Calculated properties

We ran SCAN on monoclinic F5Mo (space group C2/m) and found that its formation energy per atom is -2.69 eV/atom. In the lab, F5Mo (C2/m) shows a formation enthalpy of -1387 kJ/mol (alkaline hydrolysis calorimetry).
We ran BEEF-vdW on tetragonal Al4Co5Ge (space group P4/mmm) and found that its formation energy per atom is -0.48 eV/atom.
We ran HSE on tetragonal AgCuLa (space group P4/nmm) and found that its formation energy per atom is -0.14 eV/atom.
When Cr2Mn3Al (space group P4/mmm) is calculated with r²SCAN, the formation energy per atom is 0.14 eV/atom.